MACE-MPA-0 (machine-learned potential) predicts that In2GaN3 (P-3m1) has a lowest zone-centre optic mode frequency (negative when imaginary) of 75.81 1/cm. PBE+rVV10L gives LaGa₂ (P6/mmm) (at the lattice parameters of YGa₂) a near-Fermi-level density of states (DOS, window half-width ≈ 0.2 eV) of 0.620 states/eV per atom and a Fermi-surface average of vF of 4.215 10⁵ m/s. r2SCAN meta-GGA predicts that Li₃PS₄ (Cm) has a static dielectric constant κ of 7.8. r2SCAN+rVV10 predicts that RbB₂F₇ (P4̄2₁m) has a net spin moment of 0.00 μ_B/atom. r2SCAN+rVV10 gives TaW₂ (I4/mmm) an enthalpy of formation of -0.11 eV atom⁻¹. In experiments on unstrained ZnS (P63mc), the hole mass is 0.49 m_e (in the basal plane, top). DFT (PBEsol) gives wurtzite ZnS (P63mc) (-3% biaxial strain in the (0001) plane, other dimensions held) a harmonic average of the effective mass of holes over crystal directions of 0.436 m_e and a ⟨σ∥⟩ (tension positive) of -6.430 GPa. an optimally tuned hybrid (PBE-based) predicts that LiBaPb₂MgF₉ (Cm) has a tuned fraction of short-range exact exchange of 41.8 % and a spread Ω of the Wannier function used in the optimal tuning of 0.91 Å². r2SCAN meta-GGA gives RbMn2CrO6 (C2/m) an enthalpy of formation of -2.14 eV atom⁻¹. In the lab, Cs2AgIBr2 (Pnma) shows an optical gap of 3.53 eV (powder, UV-vis spectrum). HSEsol gives Cs₂AgIBr₂ (Pnma) a computed minimum vertical gap between the valence and conduction bands of 3.84 eV, a computed band gap with SOC of 3.66 eV, a crystallographic density Dx of 4.51 g/cm³ and a formation energy ΔEcp relative to the most competing phases of -6 meV/atom. HSE06 hybrid DFT predicts that YSc₄InN₆ (C2/m) has a computed band gap Eg of 1.84 eV. DFT (PBEsol) gives KCaF₃ (Pm3̄m) an atomic volume of 17.1 A^3/atom. PBEsol, harmonic predicts that ThAu2Si2 (I4/mmm) (element: Au) has a PBEsol rms displacement of Au along one axis at 298 K of 0.102 Å.